YbCu2Mo3O12 (space group P21/m) by r²SCAN+U → λ at the reflectance dip 560 nm, reflectance R(λ$_{dip}$) 15 %
Ra$_2$AsCl (space group R$\bar{3}$m) by r²SCAN+rVV10 → formation energy from the elements -1.90 eV/atom
SiB3 (space group Imma), interstitial H, in the growth that favours it most by r²SCAN with HSE06 band edges (remark: further charges may be stable) → ΔE$_f$(q = +1) with the Fermi energy at the VBM 0.32 eV, ΔE$_f$(q = 0) with the Fermi energy at the VBM 2.00 eV, ΔE$_f$(q = -1) with the Fermi energy at the VBM 3.66 eV
P63/mmc Ho(10-10) on P4/mmm TiAl(110) by r²SCAN+rVV10 → interface separation energy 2.34 J m⁻², minimum distance across the interface d$_{min}$ 2.81 angstrom, contact potential difference Φ(Ho) − Φ(TiAl) -0.684 eV
Ca$_2$ScNi$_3$As$_4$ (space group P$\bar{4}$m2) by r²SCAN → 4p orbital population per As atom (occupied states) 4.1, band center ε_4p − E$_F$ of occupied As states -3.70 eV
Ni$_3$Li (space group Pmm2) by LDA → magnetization M 0.28 μB per atom
double perovskite Ba2MgWO6 (space group Fm-3m) by PBE+U → length of lattice vector a 8.180 angstrom; vs experiment: a = 8.101 Å (single crystal, 100 K, single-crystal X-ray diffraction)
NiRh4Pt3 (space group I4/mmm) by r²SCAN → slope of ln(magnetic moment) vs. ln(volume) 3.40, inverse volume compressibility 255 GPa
Ima2 Sr2In2O5(100) on I-42d ZnSiAs2(101) by r²SCAN+rVV10 with HSE06 band edges → valence band offset (Sr$_2$In$_2$O$_5$ relative to ZnSiAs$_2$) -0.61 eV, conduction band offset (Sr$_2$In$_2$O$_5$ relative to ZnSiAs$_2$) -0.01 eV
Y$_5$ZrIr$_6$ (space group Immm) by r²SCAN → absorption cross section per unit volume of a small sphere in water from 400 to 700 nm 21 μm²/μm³, absorption cross section per unit volume of a small sphere in water from 700 to 1350 nm 4.9 μm²/μm³
Sr$_3$PCl$_3$ (space group Pm$\bar{3}$m) by r²SCAN → volume 31.3 Å3/atom
NaCaMnO4 (space group Cmcm) by r²SCAN+U → volume 13.6 Å3/atom